Crystal & Symmetry & Case & Method & Result & experimental value \\
\hline
monoclinic AlGa$_{6}$N$_{2}$P$_{5}$ & Cm & - & PET-OMat-S (machine-learned potential) & bulk modulus B 89 GPa & - \\
monoclinic Ag$_{2}$BaH$_{6}$Sr & C2/c & - & r²SCAN shifted to the HSE06 gap & calculated energy difference ΔE (absorption onset minus band gap) 0.28 eV; direct absorption onset at α = 10 μm⁻¹ 2.49 eV; direct absorption coefficient at 589 nm 6.1 per μm; ideal solar cell efficiency for a 0.5 μm thick absorber with direct absorption only 23.9 % & - \\
triclinic F$_{2}$FeO$_{8}$P$_{2}$V & P-1 & temp. 600 K & r²SCAN+U & Λ$_{median}$ of heat-carrying phonons 7.5 nm; median v$_{g}$ (heat carriers) 3.4 km/s; κ-weighted median phonon relaxation time 2.2 ps & - \\
orthorhombic CdO$_{6}$Zn$_{5}$ & C222 & - & DFT-PBEsol & lowest optical-branch frequency at the BZ center (negative for an imaginary mode) 83.52 cm⁻¹; direction-averaged lattice contribution to the thermal conductivity at 300 K 16.19 W/m-K; mean phonon thermal conductivity κ$_{ph}$ at 300 K, excluding phonon-isotope scattering 17.20 W/m-K & - \\
In2U3Se6 & C2/m & - & r²SCAN+rVV10 & cell volume per atom 31.2 Å³/atom & - \\
monoclinic AgO$_{4}$PZn & P2$_{1}$/c & holes & HSE06 + spin-orbit coupling & maximum PF/τ at 300 K 13 ×10¹⁰ W/(m K² s); maximum PF/τ at 600 K 15 ×10¹⁰ W/(m K² s); maximum PF/τ at 900 K 15 ×10¹⁰ W/(m K² s) & - \\
triclinic Cu$_{8}$NbO$_{40}$Ti$_{15}$ & P1 & - & hybrid DFT (HSE06) & largest atomic magnetic moment 0.77 μB; μ$_{0M}$ 0.05 T; magnetic energy difference ΔE = E$_{other}$ − E$_{FM}$ (lowest-energy other order) -2 meV per magnetic atom & - \\
Ga$_{0.6875}$In$_{0.3125}$As/In$_{0.4375}$Al$_{0.5625}$As$_{0.5}$P$_{0.5}$ heterojunction on In$_{0.25}$Ga$_{0.75}$As(001) & - & - & HSE06 + spin-orbit coupling & band offset CBM(In$_{0.4375}$Al$_{0.5625}$As$_{0.5}$P$_{0.5}$) − CBM(In$_{0.3125}$Ga$_{0.6875}$As) 0.607 eV; band offset VBM(In$_{0.3125}$Ga$_{0.6875}$As) − VBM(In$_{0.4375}$Al$_{0.5625}$As$_{0.5}$P$_{0.5}$) 0.537 eV; calculated E$_{g}$(Ga0.6875In0.3125As) 0.809 eV; calculated E$_{g}$(In$_{0.4375}$Al$_{0.5625}$As$_{0.5}$P$_{0.5}$) 1.95 eV & - \\
monoclinic Ga$_{2}$MgSe$_{2}$Te$_{2}$ & C2 & - & hybrid DFT (HSE06) & calculated energy gap 2.38 eV & - \\
cubic SiV$_{3}$ & - & - & DFT (r2SCAN) & cell volume per atom 12.8 Å³/atom & volume 13.30 Å³/atom (diffraction) \\
tetragonal Ge$_{2}$NiPdY & I-4m2 & - & DFT (r2SCAN) & Ge quadrupolar coupling magnitude 27.7 MHz; highest nuclear quadrupole resonance frequency of germanium 4.61 MHz & - \\
monoclinic Ga$_{2}$I$_{4}$RbTl & P2/m & - & r²SCAN+rVV10 shifted to the HSE06 gap & refractive index in the long-wavelength limit 2.33; optical dielectric constant 5.44; real part of the complex refractive index at 589 nm 2.53; double refraction at long wavelengths 0.011; 589 nm birefringence 0.016; direct absorption onset at α = 1 μm⁻¹ 2.73 eV & - \\